crystal; symmetry; case; functional; result; expt.
Ti2Mo5S13; R3; -; DFT-LDA; magnetic moment per atom 0.00 μ_B/atom; -
rock-salt BaS; Fm-3m; at 4 GPa; GGA-PBEsol; volume 29.6 A^3/atom; BaS (Fm-3m) at ambient pressure: volume 32.58 Å³/atom (diffraction)
calcium metavanadate (CaV2O6); C2/m; -; HSE06 hybrid DFT; calculated energy band gap 4.44 eV; -
PtGeSe; P2_13; temperature: 300; r2SCAN meta-GGA; "r2SCAN-BTE phonon thermal conductivity at 300 K, maximised over all directions 17.26 W/mK; lattice contribution to the thermal conductivity along the least conducting axis at 300 K, calculated by solving the BTE with the r²SCAN functional 17.26 W/mK; κ_L,max/κ_L,min at 300 K (r2SCAN, BTE) 1.00; r2SCAN-BTE orientationally averaged lattice thermal conductivity at 300 K in the isotopically pure limit 17.91 W/mK; average relative linewidth ⟨Γ/ω⟩ at 300 K from the r2SCAN phonon Boltzmann equation 0.3 %; relative coherence contribution to the lattice thermal conductivity at 300 K (BTE, r2SCAN) 0.0 %"; -
NaCl-type strontium sulfide; -; -; DFT-LDA; "elastic constant C44 26.67 GPa; Poisson's ratio ν_H in the Hill approximation 0.239; polycrystalline longitudinal sound velocity 5.295 km s⁻¹; isotropic aggregate V_S 3.102 km s⁻¹; elastic-constant Debye temperature T_D 346.2 K"; -
rhombohedral CsGeBr3; R3m; -; r²SCAN+rVV10; E_f -1.24 eV per atom; -
r-boron nitride; R3m; two-dimensional crystal, 4 layers; rVV10; energy of cleavage 0.47 J/m^2; -
GaAl2BN4; I-42m; +0.8% biaxial strain in the (100) plane; rVV10; calculated energy band gap 3.20 eV; -